Calculated properties

CsC8P (Pnma) was studied in r²SCAN+rVV10, where its computed min. direct gap equals 0.20 eV.
Within r²SCAN+rVV10, CuTiBr6 (P-1) is found to have a ρ of 3.96 g cm⁻³, an energy relative to the most stable decomposition products of 74 meV per atom and a cohesive energy of the solid of 3.16 eV/atom.
Within PBEsol, the (100) face of TiZrGeSi3 (C2) (6.5 Å thin film) is found to have a ⟨dNN⟩ of 2.579 Å, a distance between the top and bottom atomic planes of the slab of 4.464 Å and a shortest interatomic distance of 2.506 Å.
KInW2O8 (P-3m1) was studied in HSE06, where its computed band-gap energy equals 6.3 eV.
Within r2SCAN, OsO2 (P4_2/mnm) ((110)-plane biaxial strain: -4.5%) is found to have a mean atomic volume of 10 Å³/atom. Experimentally, unstrained OsO2 (P42/mnm) has a volume of 10.75 Å³/atom (diffraction).
Within r2SCAN, ZrN (P6_3/mmc) (nonmagnetic calculation) is found to have an E_f of -1.8 eV/atom. In the lab, ZrN (fcc metal lattice, Fm-3m) shows a formation enthalpy of -365.3 kJ/mol, or -1.893 eV/atom (298 K).
Within Boltzmann equation in r²SCAN, BaZr(BO3)2 (R-3) (temperature: 300) is found to have a lattice thermal conductivity (κxx + κyy + κzz)/3 at 300 K in r2SCAN of 2.11 W m-1 K-1.
Within PBE, ZrSiO (P4/nmm) is found to have a ρ of 5.59 g cm⁻³, an energy relative to the most stable decomposition products of 262 meV per atom, a cohesive energy of the solid of 6.41 eV/atom and a DOS at EF of 0.19 per eV per atom.